crystal; symmetry; case; functional; remark; result; experimental value
Sr9Cd4Bi9; Pbam; -; r2SCAN+D3(BJ); -; volume per atom 34.3 A^3/atom; -
Ru1 Y5 Zn4; No. 123; -; r²SCAN; -; "Y–Ru nearest-neighbor distance 2.97 Å; Y–Zn nearest-neighbor distance 3.06 Å"; -
Cl5 Cs2 F1 K1 Pd1; No. 8; in the unit cell of Rb2KPdCl5F; PBEsol; -; lowest ω_opt(Γ) (< 0 if imaginary) 44.93 cm⁻¹; -
Be1 Cd1 P4 Si2; No. 82; Li-on-Be substitution (Li_Be), growth conditions most conducive to defect formation; r2SCAN with HSE06 band edges; -; "formation energy in the 0 charge state with the Fermi level at the valence band maximum 1.12 eV; formation energy in the -1 charge state with the Fermi level at the valence band maximum 1.17 eV"; -
Mg2HfO4; C2/m; Cl on O's site, site 4i at 0.45 0 0.21, in the growth that favours it most; r2SCAN with HSE06 band edges; further charges may be stable; "formation energy in the +1 charge state with the Fermi level at the valence band maximum -3.17 eV; formation energy in the -1 charge state with the Fermi level at the valence band maximum 7.87 eV"; -
Ca1 Sn5 Sr2; No. 63; -; r²SCAN; -; density of states at the Fermi level 0.38 per eV per atom; -
Cl1 H1 O1 Tl2; No. 11; -; r2SCAN+rVV10; -; electron band mass 0.35 m_e; -
Au1 O8 P2 Tc1; No. 2; -; r²SCAN; -; "m_h* at 9° from [101] 0.71 m_e; m_h* (16° from b*) 2.1 m_e; m_h* at 22° from [10−1] 5.0 m_e"; -
Mn2RuGaN; P4/mmm; -; RPA@PBEsol; doubtful: it includes the strain energy of another functional's geometry; formation energy from the elements -0.17 eV/atom; -
C37H18Cl12O6P2; No. 146; -; r2SCAN+rVV10; -; "oxygen 2p occupation number per atom 4.6; occupied O 2p band center relative to the valence band maximum -5.20 eV; chlorine 3p occupation number per atom 5.0; occupied Cl 3p band center relative to the valence band maximum -3.67 eV"; -
CaV2O6; C2/c; -; r2SCAN+U; -; compression modulus 38 GPa; CaV2O6 (C2/m): bulk modulus 49.1 GPa (powder, high-pressure synchrotron X-ray diffraction)
Y2Au8Ga; Immm; -; r²SCAN; -; "average net Bader charge per Y atom 1.87 e; average net Bader charge per Au atom -0.56 e; average net Bader charge per Ga atom 0.77 e"; -